Computed values

When R-3m CaCN2(01-12) on F-43m GaN(110) is calculated with r2SCAN+rVV10, the work of separation is 1.01 J/m², the shortest distance across is 2.03 Å and the interface dipole is -1.67 eV.

When HfTlCsCl6 in P-31c, No. 163 is calculated with r2SCAN+rVV10, the mean Bader basin volume (Cs) is 38.6 Å³, the mean Bader basin volume (Tl) is 33.9 Å³, the mean Bader basin volume (Hf) is 11.5 Å³ and the mean Bader basin volume (Cl) is 34.4 Å³.

When PtS2/MoTeSe bilayer is calculated with r2SCAN+rVV10 with HSE06 band edges, the electron barrier from the lower sheet into the upper is -0.0797 eV.

When Cu5Pd2La4 in P2/m, No. 10 is calculated with DFT (r2SCAN), the reflectance (450 nm) is 46 %, the reflectance (550 nm) is 49 %, the reflectance (633 nm) is 55 % and the reflectance (650 nm) is 56 %.

In experiments on ZnGeN2 (Pna21), a = 5.467, b = 6.446, c = 5.191 Å (powder XRD, on the paper's own axes). We ran DFT (r2SCAN) on β-NaFeO2-type ZnGeN2 (+1.5% uniaxial deformation along [100]) and found that its lattice constant a is 5.535 Å, its lattice constant b is 6.400 Å, its lattice constant c is 5.183 Å, its density is 6.006 g/cm³, its mean distance to the nearest neighbour is 1.904 Å and its shortest distance from N to its first shell of neighbours is 1.857 Å.

When In2Zn3O6 in R3m, No. 160 (-1.5% (0001) biaxial strain) is calculated with PET-OMAD-S (machine-learned potential), the volume is 12.5 Å³/atom.

When the CuBSe2(103)/CuGaS2(103) interface is calculated with r2SCAN+rVV10, the work of separation is 1.71 J/m², the shortest distance across is 1.93 Å and the interface dipole is -0.47 eV.

We ran hybrid DFT (HSE06) on Cs2GeP2 in Ibam, No. 72 (under biaxial strain of -3.6% in the (100) plane, other dimensions fixed) (remark: without LO-TO splitting) and found that its highest zone-center phonon frequency is 385 cm-1.

We ran r2SCAN shifted to the HSE06 gap on Pt4Ti2ZrSb4 in I-42m, No. 121 and found that its theoretical onset above band gap is 0.45 eV, its onset of direct absorption at 10 per μm is 2.24 eV, its direct absorption at 589 nm is 2.8 per μm and its efficiency of an ideal solar cell 0.5 μm thick by direct absorption is 16.7 %.

When W2Zr3 in I4/mmm, No. 139 is calculated with PET-OMat-S (machine-learned potential), the lowest optical phonon at the zone centre (negative if imaginary) is 61.27 cm⁻¹.

When CeLa4N5 in I4, No. 79 is calculated with DFT (r2SCAN), the field gradient Vzz (La) is 6.55 ×10²¹ V/m², the field gradient's asymmetry (La) is 0.55, the quadrupole coupling size (La) is 32.6 MHz and the highest NQR line (La) is 6.77 MHz.

We ran DFT (r2SCAN) on Zn3Ru2La2 in C2/m, No. 12 and found that its unscreened plasma energy of free electrons is 2.83 eV, its least unscreened plasma energy over polarisations is 2.09 eV, its lowest plasmon is 12.44 eV, its sunlight absorbed by an opaque piece is 43 %, its daylight through a 10 nm film is 24 % and its width of hyperbolic range is 0.00 eV.

When GaMgNaF6 in P-31c, No. 163 is calculated with hybrid DFT (HSE06), the theoretical band gap is 8.83 eV.

When ReDy3O7 in C2221, No. 20 (600 K) is calculated with DFT (r2SCAN), the frequency below which heat is carried in 100 nm grains (50%) is 57 cm-1 and the frequency below which heat is carried in 100 nm grains (90%) is 264 cm-1.

When CmRe2O8 in Fm-3m is calculated with DFT (r2SCAN), the sizes of spin moments (with spin-orbit coupling, Cm) is 6.29 μB and the net spin moment (with spin-orbit coupling) is 6.38 μB per formula unit.

We ran DFT (r2SCAN) on AgRhMg4 in P4/mmm, No. 123 and found that its theoretical band gap is 0.00 eV.